Q: What does r2SCAN give for Ca2NiPt3As4 (P-4m2)?
A: The energy above hull is 127 meV/atom, the cohesive energy is 4.49 eV/atom, the states at Fermi level is 0.51 per eV per atom, the unenhanced Sommerfeld coefficient is 12.1 mJ/(mol K²), the density is 9.12 g/cm³ and the formation energy with spin-orbit coupling is -0.740 eV/atom.

Q: What does r2SCAN give for KEuPd2F8 (I422)?
A: The energy above hull is 29 meV/atom, the cohesive energy is 4.06 eV/atom, the states at Fermi level is 0.71 per eV per atom, the unenhanced Sommerfeld coefficient is 20.0 mJ/(mol K²) and the density is 5.19 g/cm³.

Task: estimate the PBEsol+DMFT result for CaRhSi (P4/nmm).
Answer: electronic heat capacity coefficient γ 3.417 mJ/(mol K²)

Q: What does r2SCAN give for doubly substituted Cu3Al (Cu → Ni at 9 of 18 Cu sites, Al → Bi at 3 of 6 Al sites) (remark: it fails the test of stability)?
A: The volume change on forming from the elements is -11.4 %, the heat of formation is -0.0490 eV/atom and the energy above competing phases is 0.17 eV/atom.

Task: estimate the PBEsol+DMFT result for VPd5 (Cmmm) (-2.4% (100) biaxial strain).
Answer: electronic heat capacity coefficient γ 28.764 mJ/(mol K²)

Task: estimate the r2SCAN result for BaGeOF4 (Pbcm).
Answer: vibrational entropy (50 K) 15.4 J/(mol K), vibrational entropy (100 K) 48.3 J/(mol K), vibrational entropy (200 K) 112.7 J/(mol K), vibrational entropy (298 K) 164.5 J/(mol K), vibrational entropy (600 K) 273.0 J/(mol K) and vibrational entropy (1000 K) 358.4 J/(mol K)

Q: What does r2SCAN give for TaRhGe (Pnma)?
A: The vibrational entropy (50 K) is 8.7 J/(mol K), the vibrational entropy (100 K) is 31.5 J/(mol K), the vibrational entropy (200 K) is 70.8 J/(mol K), the vibrational entropy (298 K) is 97.8 J/(mol K), the vibrational entropy (600 K) is 148.2 J/(mol K) and the vibrational entropy (1000 K) is 186.0 J/(mol K).

Task: estimate the r2SCAN result for AgAu4Zn (C2/m).
Answer: energy above hull 28 meV/atom, cohesive energy 3.10 eV/atom, states at Fermi level 0.26 per eV per atom, unenhanced Sommerfeld coefficient 3.72 mJ/(mol K²), density 15.7 g/cm³ and formation energy with spin-orbit coupling -0.100 eV/atom

Q: What does r²SCAN+rVV10 give for BaEuMgAs2 (Cmc21)?
A: The energy above hull is 0.0 meV/atom, the cohesive energy is 3.82 eV/atom, the states at Fermi level is 0.11 per eV per atom, the unenhanced Sommerfeld coefficient is 1.35 mJ/(mol K²) and the density is 5.31 g/cm³.

Task: estimate the r2SCAN result for K2(HCO3)F·H2O (P21/m).
Answer: vibrational entropy (50 K) 25 J/(mol K), vibrational entropy (100 K) 78 J/(mol K), vibrational entropy (200 K) 163 J/(mol K), vibrational entropy (298 K) 224 J/(mol K), vibrational entropy (600 K) 355 J/(mol K) and vibrational entropy (1000 K) 469 J/(mol K)

Q: What does r2SCAN give for BaSrPd (F-43m)?
A: The energy above hull is 58 meV/atom, the cohesive energy is 3.05 eV/atom, the states at Fermi level is 0.14 per eV per atom, the unenhanced Sommerfeld coefficient is 0.99 mJ/(mol K²) and the density is 4.91 g/cm³.

Q: What does r2SCAN give for LaIr4In6 (I-42m)?
A: The energy above hull is 34 meV/atom, the cohesive energy is 4.65 eV/atom, the states at Fermi level is 0.58 per eV per atom, the unenhanced Sommerfeld coefficient is 15.2 mJ/(mol K²), the density is 10.99 g/cm³ and the formation energy with spin-orbit coupling is -0.388 eV/atom.

Task: estimate the r2SCAN result for Mg8AgZn2 (Immm).
Answer: energy above hull 35 meV/atom, cohesive energy 1.83 eV/atom, states at Fermi level 0.30 per eV per atom, unenhanced Sommerfeld coefficient 7.7 mJ/(mol K²) and density 3.29 g/cm³

Q: What does PBEsol+DMFT give for trimanganese silicide (Mn3Si) (Pm-3n) (2 GPa)?
A: The electronic heat capacity coefficient γ is 32.556 mJ/(mol K²).
Measurements on Mn3Si (Fm-3m) find a Sommerfeld coefficient of 68.8 mJ/(mol K²) (roughly, at low temperatures, from the heat capacity, on a polycrystal).

Q: What does r2SCAN give for IrZn3 (I4/mmm)?
A: The energy above hull is 13 meV/atom, the cohesive energy is 3.15 eV/atom, the states at Fermi level is 0.31 per eV per atom, the unenhanced Sommerfeld coefficient is 2.88 mJ/(mol K²), the density is 11.87 g/cm³ and the formation energy with spin-orbit coupling is -0.251 eV/atom.

Task: estimate the r2SCAN result for PrCr2Al20 (Fd-3m).
Answer: energy above hull 13 meV/atom, states at Fermi level 0.42 per eV per atom, unenhanced Sommerfeld coefficient 23.0 mJ/(mol K²), density 3.48 g/cm³ and net moment without 4f moments 3.25 μB per formula unit

Q: What does r2SCAN give for Ta3Nb2Au (P4/mmm)?
A: The energy above hull is 63 meV/atom, the cohesive energy is 6.73 eV/atom, the states at Fermi level is 0.83 per eV per atom, the unenhanced Sommerfeld coefficient is 11.70 mJ/(mol K²), the density is 14.34 g/cm³ and the formation energy with spin-orbit coupling is -0.049 eV/atom.

Q: What does r2SCAN give for Ti2RhC (R-3m)?
A: The energy above hull is 116 meV/atom, the cohesive energy is 6.41 eV/atom, the states at Fermi level is 0.59 per eV per atom, the unenhanced Sommerfeld coefficient is 5.56 mJ/(mol K²) and the density is 6.90 g/cm³.

Task: estimate the r2SCAN result for Sr2Mg12In7 (P-3).
Answer: energy above hull 29 meV/atom, cohesive energy 2.16 eV/atom, states at Fermi level 0.48 per eV per atom, unenhanced Sommerfeld coefficient 23.7 mJ/(mol K²) and density 3.88 g/cm³

Q: What does PBEsol+DMFT give for a (110) film of MoMnAs (thickness: approx. 8 Å, indexing: ordered cell, substitution: Fe for outermost Mn)?
A: The electronic heat capacity coefficient γ is 4.650 mJ/(mol K²).

Q: What does r2SCAN give for Ru3TiAl2 (P-3m1)?
A: The mean linear thermal expansion coefficient at 300 K is 6.972 10⁻⁶/K, the mean Grüneisen parameter at 300 K is 1.720, the heat capacity at constant pressure at 300 K is 137.58 J/(mol K) and the entropy at 298.15 K is 152.64 J/(mol K).

Task: estimate the r2SCAN result for YMgAu4 (C2/m).
Answer: energy above hull 29 meV/atom, cohesive energy 3.93 eV/atom, states at Fermi level 0.37 per eV per atom, unenhanced Sommerfeld coefficient 5.16 mJ/(mol K²), density 12.86 g/cm³ and formation energy with spin-orbit coupling -0.683 eV/atom

Q: What does r2SCAN give for KNa11 (P6/mmm)?
A: The energy above hull is 16 meV/atom, the cohesive energy is 1.04 eV/atom, the states at Fermi level is 0.46 per eV per atom, the unenhanced Sommerfeld coefficient is 13.0 mJ/(mol K²) and the density is 1.00 g/cm³.

Task: estimate the PET-OMAD-S (machine-learned potential) result for Ag2AlInO4 (C2/m).
Answer: mean linear thermal expansion coefficient at 300 K 6.892 10⁻⁶/K, mean Grüneisen parameter at 300 K 1.058, heat capacity at constant pressure at 300 K 159.12 J/(mol K) and entropy at 298.15 K 184.24 J/(mol K)